Computed values

When Ir5Zn2GaB2 in P4/mbm, #127 is calculated with r2SCAN, the nearest neighbours (Ir–B) is 2.14 Å, the nearest neighbours (Ir–Ga) is 2.56 Å and the nearest neighbours (Zn–B) is 2.61 Å.

When NbAsS in Immm, #71 is calculated with LDA, the density of states within about 0.2 eV of the Fermi level is 0.719 states/eV per atom.

We ran r2SCAN on Rb2(HF)(BF4)F in Cm and found that its nearest neighbours (H–F) is 1.06 Å, its nearest neighbours (B–F) is 1.39 Å and its nearest neighbours (Rb–F) is 2.76 Å.

We ran HSE06 + SOC on the In0.5Al0.3125Ga0.1875P–In0.1875Al0.1875Ga0.625As heterointerface (substrate: GaAs(001)) and found that its hole barrier from the first layer into the second is -0.635 eV, its calculated first layer's gap is 2.198 eV and its calculated second layer's gap is 1.336 eV.

When Sr2V2O4(SeO3)3 (P21/c) is measured, the volume is 15.11 Å³/atom (296 K, diffraction). When Sr2V2O4(SeO3)3 in P21/c is calculated with r2SCAN, the volume is 15 Å³/atom.

When double perovskite La2CuRhO6 is calculated with r2SCAN, the nearest neighbours (Cu–O) is 2.01 Å, the nearest neighbours (Rh–O) is 2.02 Å and the nearest neighbours (La–O) is 2.39 Å.

When ordered Y2As0.5Sb0.5Bi in P2/m, #10 is calculated with LDA, the calculated band gap is 0.0 eV.

We ran r²SCAN+rVV10 shifted to the HSE06 gap on MoSeS in P-6m2, #187 and found that its refractive index at 589 nm (across c) is 5.15 and its refractive index at 589 nm (along c) is 3.39.

We ran r2SCAN on KNaSi2O5 in P21/c, #14 and found that its mean on site force constant (K) is 36 N/m, its mean on site force constant (Na) is 61 N/m, its mean on site force constant (Si) is 764 N/m and its mean on site force constant (O) is 340 N/m.

We ran r2SCAN on LaSbO in I4/mmm, #139 and found that its resistivity times mean free path along worst axis is 285 ×10⁻¹⁶ Ω m².

We ran r2SCAN on Y3Cu4Ga2 in C2/m and found that its field gradient Vzz (Ga) is 9.16 ×10²¹ V/m², its field gradient's asymmetry (Ga) is 0.28, its quadrupole coupling size (Ga) is 37.9 MHz and its highest NQR line (Ga) is 19.2 MHz.

We ran r²SCAN+rVV10 on TaSeS in R3m, #160 and found that its electrons per atom (filled shells, Ta 5d) is 3.8, its electrons per atom (filled shells, Se 4p) is 4.3, its band centre from the Fermi level (filled shells, Se 4p) is -3.03 eV, its electrons per atom (filled shells, S 3p) is 4.4 and its band centre from the Fermi level (filled shells, S 3p) is -3.62 eV.

When SrGaB2O6 in R-3 is calculated with HSE06, the calculated band gap is 0.0 eV.

When TlCdFCl2 in P21/m, #11 is calculated with r²SCAN+rVV10, the shear modulus (Hill average) is 9.00 GPa, the Young's modulus (Hill average) is 23.49 GPa and the Poisson's ratio (Hill average) is 0.305.

When GaAl2CrS6 in C2/c, #15 is calculated with r2SCAN, the mean electron effective mass is 1.50 m_e.

When CaPd15Bi4 in P4/mmm is calculated with r2SCAN, the mean interband ε2 from 800 to 2500 nm is 40.